DFT results

r²SCAN+rVV10 predicts that o'-O$_{5}$P$_{2}$ has an electron mass (along b) of 0.41 m_e, an electron mass (along c) of 0.60 m_e and an electron mass (along a) of 0.80 m_e.

r²SCAN+U+rVV10 predicts that F$_{6}$FeY in C2/m, no. 12 has an electron mass (along a) of 42 m_e.

r²SCAN with HSE06 band edges gives Zn incorporated on the Sc sublattice in FrO$_{8}$ScSe$_{2}$ in P$\bar{3}$, no. 147 (chemical potential limit: equilibrium with host decomposition phases) (remark: further charges may be stable) a formation energy with Fermi level in mid gap of 0.29 eV.

r²SCAN+rVV10 predicts that C$_{4}$H$_{12}$O$_{14}$P$_{2}$Zn in P$\bar{1}$, no. 2 has a rms displacement at 298 K (O, a) of 0.148 Å, a rms displacement at 298 K (O, b) of 0.134 Å and a rms displacement at 298 K (O, c) of 0.157 Å.

r²SCAN gives C hopping between interstitial positions in ordered In$_{0.5}$Ga$_{0.5}$As (ordered zinc-blende, q = +2) a migration barrier (within the (0 0 1) plane) of 0.94 eV.

r²SCAN+U+rVV10 predicts that TlCrTiCl6 in C2/c has a band centre from the valence band top (filled shells, Ti 3d) of -3.13 eV, an electrons per atom (filled shells, Cl 3p) of 5.5 and a band centre from the valence band top (filled shells, Cl 3p) of -3.86 eV.

r²SCAN+rVV10 with HSE06 band edges gives Pnnm PtGe2(010) on R-3m Ge4As2Te7(0001) (remark: this method failed a lab check: a barrier's change between two metals on one substrate) a hole barrier of 0.134 eV.

r²SCAN+rVV10 predicts that the MgTe(10$\bar{1}$0)/Te$_{2}$SO$_{7}$(110) interface has a work of separation of 0.610 J/m², a shortest distance across of 1.96 Å and an interface dipole of 0.334 eV.

r²SCAN gives Ag$_{4}$CaMgZn$_{2}$ in R$\bar{3}$m, no. 166 a resistivity times mean free path along worst axis of 14.7 ×10⁻¹⁶ Ω m².

r²SCAN predicts that Cu$_{2}$HgS$_{4}$Sb in I$\bar{4}$2m, no. 121 has a formation energy of -0.22 eV/atom.

rVV10 predicts that HI$_{2}$La in R3m, no. 160 (remark: doubtful) has an electron effective mass of 1.58 m_e.

r²SCAN+rVV10 gives Cs$_{2}$CuNbSe$_{4}$ in Fddd, no. 70 an elastic constant (C44) of 1.6 GPa, an elastic constant (C55) of 1.4 GPa and an elastic constant (C66) of 19.8 GPa.

r²SCAN+rVV10 gives C12H21NO2 in P-1 a field gradient Vzz (N) of -11.1 ×10²¹ V/m², a field gradient's asymmetry (N) of 0.50, a quadrupole coupling size (N) of 5.51 MHz and a highest NQR line (N) of 4.82 MHz.

r²SCAN predicts that Ag2CdSnS4 in Pmn21 has a band edge's slope at 300 K (valence edge at a fixed lattice) of -0.01 meV/K, a band edge's zero point shift (valence edge at a fixed lattice) of 35 meV and a band edge's shift at 300 K (valence edge at a fixed lattice) of 20 meV.

r²SCAN predicts that CoMnY$_{2}$ in Amm2, no. 38 has a volume of 22.1 Å³/atom.

r²SCAN predicts that Mg2Pd8Pt3 in P-1 has a resistivity times mean free path along worst axis of 17.1 ×10⁻¹⁶ Ω m².

HSE06 predicts that the (111) surface of FeGa$_{3}$ in P4$_{2}$/mnm, no. 136 (2 Ga termination above Fe, from the bulk band edges) has a surface ionization energy of 4.74 eV.

r²SCAN predicts that Cu$_{2}$Pd$_{5}$Y$_{3}$ in P4/mbm, no. 127 has a unscreened plasma energy of free electrons of 3.48 eV, a least unscreened plasma energy over polarisations of 2.78 eV, a lowest plasmon of 9.68 eV, a plasmonic quality −ε1/ε2 at 633 nm of 0.37, a sunlight absorbed by an opaque piece of 39 % and a daylight through a 10 nm film of 31 %.

TM predicts that Hf6PtSn in P-3 has a density of states within about 0.4 eV of the Fermi level of 0.864 states/eV per atom.

In the lab, Sb2SeTe2 (R-3m) shows a volume of 30.32 Å³/atom (302 K, diffraction). rVV10 gives tetradymite-type Sb$_{2}$SeTe$_{2}$ a volume of 32.2 Å³/atom.

PBEsol predicts that As$_{2}$NiPdZn$_{2}$ in P$\bar{4}$m2, no. 115 (-1.5% strain applied along the [100] axis) has a lowest optical phonon at the zone centre (negative if imaginary) of 70.03 cm⁻¹.

r²SCAN+rVV10 with HSE06 band edges predicts that F incorporated on the Te sublattice in Ga$_{2}$Se$_{2}$Te in I4$_{1}$md, no. 109 has an emission width at 300 K (hole capture at charge -1) of 0.44 eV.

r²SCAN gives perovskite NaO$_{3}$Os (600 K) a median free path (heat carriers) of 11 nm, a median speed (heat carriers) of 3.0 km/s and a median lifetime (heat carriers) of 3.5 ps.

SG4 predicts that In3VO4 in Imm2 has a hole mass (harmonic mean over directions) of 0.343 m_e.